Simulation summary

r2SCAN+U gives CoTe6O13 (P-1) a gravimetric heat capacity at constant volume (298 K) of 0.383 J/(g K).

r2SCAN shifted to the HSE06 gap gives CsGa(SeO4)2 (C2/m) a long-wavelength index of refraction of 1.68, a high-frequency dielectric constant of 2.81, an index of refraction at 589 nm of 1.70, a zero-frequency electronic birefringence Δn(0) of 0.028, a refractive-index anisotropy at 589 nm of 0.029 and a reciprocal dispersive power of 51.

r2SCAN+rVV10 with HSE06 band edges predicts that Fm-3m HgF2(100) on I-4 Cu2ZnSnS4(100) has a VBO (HgF2 relative to Cu2ZnSnS4) of -1.90 eV and a CBO (HgF2 relative to Cu2ZnSnS4) of -0.745 eV.

r2SCAN predicts that Ag5GaAl2 (Immm) has a R(450 nm) of 78 %, a R(550 nm) of 79 %, a R(633 nm) of 77 % and a R(650 nm) of 78 %.

r2SCAN+U+rVV10 gives Cu3Zn(OH)6Cl2 (P-3m1) a mean Bader basin volume V_Bader of Cu of 9.5 Å^3, a mean Bader basin volume V_Bader of Zn of 9.8 Å^3, a mean Bader basin volume V_Bader of O of 13.4 Å^3, a mean Bader basin volume V_Bader of H of 2.4 Å^3 and a mean Bader basin volume V_Bader of Cl of 27.7 Å^3.

r2SCAN gives the 99Ru Mössbauer spectrum of CaCoRuB2 (I-4m2) a Ru isomer shift relative to Ru metal of 0.06 mm/s, an e²qQ for Ru of 1.04 mm/s, a main component Vzz of the EFG tensor at Ru of 13.5 ×10²¹ V/m² and an electric field gradient asymmetry η at the ruthenium nucleus of 0.00.

HSE06 gives Ti3Fe5RuGe3 (Imm2) a theoretical band gap of 1.61 eV.

r2SCAN+U predicts that cubic CaMn7O12 has an interband imaginary permittivity ε″ at 0.5 eV of 7.7, an interband imaginary permittivity ε″ at 0.75 eV of 9.2, an interband imaginary permittivity ε″ at 1 eV of 7.8, an interband imaginary permittivity ε″ at 1.25 eV of 4.5, an interband imaginary permittivity ε″ at 1.5 eV of 2.6 and an interband imaginary permittivity ε″ at 2 eV of 2.5.

r2SCAN gives Y4CoGa12 (Im-3m) a wavelength of the dip in R(λ) of 690 nm and a reflectivity at the dip of 59 %.

LDA predicts that RbLaIn2Cl6 (R3) (+0.8% biaxial strain in the (10-10) plane) has a theoretical band gap of 3.32 eV.

LDA gives the (101) surface of VPt (P4/mmm) (15.4 Å film) a theoretical band gap of 0.00 eV.

r2SCAN gives CuAsSe (Pbcn) a heat of formation of -0.17 eV per atom.

r2SCAN gives U2PdGa3 (P63/mmc) an atomic volume of 18.6 Å^3/atom.

PBEsol gives Ti2V3C4 (C2/m) (at 12 GPa) an atomic volume of 9.6 Å^3/atom.

HSE06 gives the (Al_Ge–Si_Ge) defect complex in hexagonal germanium dioxide a binding energy (energy released on pairing) for Fermi level at the host's own trapped hole's level of 0.00 eV, a binding energy (energy released on pairing) for EF at midgap of 0.02 eV, a binding energy (energy released on pairing) for EF at the CBM of 0.02 eV and a binding energy (energy released on pairing) for neutral pair from neutral constituents of 0.07 eV.

r2SCAN with HSE06 band edges gives v_O in andalusite-type Al2GeO5 (site 4g at 0.07 0.14 0) (remark: further charges may be stable; The perfect crystal gains by a distortion that a defect or a carrier set off in another calculation, so it is probably unstable at 0 K, and these numbers are for the undistorted form) a (2+/+) CTL above the VBM of 2.47 eV, a (2+/+) CTL below the CBM of 3.23 eV, a (+/0) CTL above the VBM of 2.65 eV and a donor ionization energy (+/0) of 3.05 eV.

As measured, LaSe (Fm-3m) has a formation enthalpy of -405 kJ/mol, or -2.099 eV/atom (cubic, 298 K). MS2 gives rock-salt LaSe (Fm-3m) a heat of formation of -2.09 eV per atom.

BEEF-vdW predicts that Au_Nb (site 1 of 2) in bismuth niobate (P-1) (1 in 4) (remark: doubtful: it includes the strain energy of another functional's geometry) has a substitution energy of 11.15 eV.

r2SCAN+rVV10 predicts that AgGeTeS (Cm) has a mean Bader basin volume V_Bader of Ag of 21.4 Å^3, a mean Bader basin volume V_Bader of Ge of 19.1 Å^3, a mean Bader basin volume V_Bader of Te of 33.7 Å^3 and a mean Bader basin volume V_Bader of S of 25.4 Å^3.

r2SCAN+rVV10 with HSE06 band edges gives a film of cubic InSb(110) on tetragonal ZnGeP2(110) a VBO (InSb relative to ZnGeP2) of 0.46 eV and a CBO (InSb relative to ZnGeP2) of -1.32 eV.

r2SCAN+SOC gives Ti3Mo5 (C2) an average DOS within approximately ±0.2 eV of the Fermi level of 0.890 states/eV per atom.

WC gives Cu4CdSi2S7 (C2) (remark: doubtful: it includes the strain energy of another functional's geometry) a heat of formation of -0.52 eV per atom.

r2SCAN+rVV10 predicts that Ag2Te2S5 (Ima2) has a mean Bader basin volume V_Bader of Ag of 22.0 Å^3, a mean Bader basin volume V_Bader of Te of 23.5 Å^3 and a mean Bader basin volume V_Bader of S of 26.2 Å^3.

r2SCAN gives AuBe12(110) (I4/mmm) (terminated by 2 Be over 2 Be and 2 Be and, on the other side, terminated by 2 Be over 2 Be and AuBe2) an averaged surface energy E_surf of 1.56 J/m² and an average tensile surface stress (τ11 + τ22)/2 of 3.4 N/m.

r2SCAN+SOC predicts that IrPdSi2 (Pmc21) (remark: doubtful: it includes the strain energy of another functional's geometry) has a heat of formation of -0.65 eV per atom.

In experiments on BaZrO3 (Pm-3m), the density is 6.26 g/cm³ (pycnometry). r2SCAN predicts that BaZrO3 (P63/mmc) has a crystallographic density Dx of 5.94 g cm⁻³, an energy above the convex hull of competing phases of 66 meV per atom and a cohesive energy of 6.78 eV per atom.

MS0 gives Y2Co3RuGe4 (P-4m2) an atomic volume of 16.0 Å^3/atom.

HSE06 gives Ni2In-type strontium fluoride (at 12 GPa) a theoretical band gap of 8.80 eV.

r2SCAN gives Ca2FeN2 (C2/m) a single-crystal elastic constant C46 of -4.1 GPa.

r2SCAN gives Ba3Al5(0001) (P63/mmc) a vacuum work function of 2.34 eV.

In experiments on LaPd3 (Pm-3m), the volume is 18.98 Å³/atom (diffraction). r2SCAN gives L12 LaPd3 (Pm-3m) an atomic volume of 18.5 Å^3/atom.

r2SCAN gives strontium hydroxyfluoride (Pmn21) a theoretical band gap of 5.27 eV.